Computed values

compound	symmetry	case	functional	remark	result	observed
NdEr3S6	P21/m	N on S's site, site 2e at 0.39 0.25 0.56	r2SCAN with HSE06 band edges	further charges may be stable	zero-phonon line (ZPL) for electron capture at q = 0 1.59 eV; Franck–Condon shift for electron capture at charge 0 0.68 eV; ⟨ħω⟩ (e⁻ capture, initial q = 0) 26 meV; lower limit on the Huang–Rhys factor for electron capture by a center of charge 0 25.6; classical barrier for nonradiative electron capture in the 0 charge state 0.31 eV; PL band maximum ħω_max for radiative capture of a CBM electron in charge state 0 0.92 eV	-
triclinic BiClF₈	P-1	-	r2SCAN+rVV10	-	hole effective mass at 23° from [1−1−1] 14 m_e; hole effective mass at 11° from [1−11] 20 m_e; hole effective mass at 5° from [110] 47 m_e	-
orthorhombic PON	P2₁2₁2₁	-	DFT (r2SCAN)	-	density 2.60 g cm⁻³; decomposition energy (negative if stable) 33 meV/atom; atomization energy per atom 4.92 eV/atom	-
rhombohedral Sb(0001) on a palmierite-type Ba₃V₂O₈(0001) substrate	-	-	r2SCAN+rVV10 with HSE06 band edges	this method failed a lab check: a barrier's change between two metals on one substrate	n-type Schottky barrier 3.63 eV; p-type Schottky barrier 1.71 eV	-
cubic ZrNbW₄	F-43m	-	DFT (r2SCAN)	-	real permittivity ε′ at 633 nm 13; imaginary part of the dielectric constant at a wavelength of 633 nm 33	-
hexagonal La₂Al₂I	P6₃/mmc	-	r2SCAN+rVV10	-	density of electronic states at ε_F 0.36 per eV per atom	-
hexagonal Y₃Mg₃CuZnGa	P-6	-	DFT (r2SCAN)	-	abs. cross section per particle volume (small sphere in water, 400–700 nm) 22 μm²/μm³; abs. cross section per particle volume (small sphere in water, 700–1350 nm) 5.7 μm²/μm³	-
Fe2Ga	Pnma	-	r2SCAN + spin-orbit coupling	-	spin magnetization 1.57 T	-
melt-quenched amorphous silicon yttrium tantalum aluminum oxide (Y/(Si+Y+Ta+Al) = 0.28, Ta/(Si+Y+Ta+Al) = 0.27, Al/(Si+Y+Ta+Al) = 0.11)	-	-	a learned potential	-	density 4.747 g cm⁻³; number density (ρ_N) 71.632 atoms/nm³; average cation CN 5.209	-
monoclinic Nb₃V₂Te₄	C2/m	-	DFT-PBEsol	the magnetic order is undecided	largest atom-resolved magnetic moment 0.49 Bohr magnetons; μ_0M_s 0.00 T; absolute value of the spin polarization at E_F 0.00 %; FM stabilisation energy against the most favourable competing order -2 meV per magnetic atom	-
Pb2H6Zn	P21/c	-	rVV10	-	isotropic shear modulus μ (Hill approximation) 9.50 GPa; VRH-averaged elastic modulus E 23.97 GPa; ν_H 0.261; orientationally averaged effective hole mass (harmonic average) 0.398 m_e	-
delafossite CuGaO₂	R-3m	-	hybrid DFT (HSE06)	-	calculated smallest direct band-gap energy E_g,dir 3.79 eV; calculated SOC-corrected band gap 2.42 eV	band gap 2.55 eV (powder, optical absorption); CuGaO2 (Pna21): optical gap 1.47 eV (at an unstated temperature, by diffuse reflectance, on a powder)
tetragonal SrMgAu₅	I-4m2	(100)-oriented surface, slab thickness = 7.1 Å	DFT (r2SCAN)	-	DOS near E_F (about ±0.2 eV) 0.316 states/eV per atom	-
orthorhombic Ca₃Zn₂	Immm	-	DFT (r2SCAN)	-	reflectivity at 450 nm 64 %; reflectivity at 550 nm 73 %; reflectivity at 633 nm 74 %; reflectivity at 650 nm 74 %	-
hexagonal Er₂NiAs₂	P6₃/mmc	hole transport	hybrid DFT (HSE06)	-	S (300 K, doping 1e+18 cm⁻³) -10 uV/K; S (300 K, doping 1e+19 cm⁻³) -10 uV/K; S (300 K, doping 1e+20 cm⁻³) -8 uV/K; S (300 K, doping 1e+21 cm⁻³) -2 uV/K	-
tetragonal Er₂Ni₂In	P4/mbm	-	DFT (r2SCAN)	-	density 9.88 g cm⁻³; decomposition energy (negative if stable) 28 meV/atom; density of states at the Fermi level 0.56 per eV per atom	-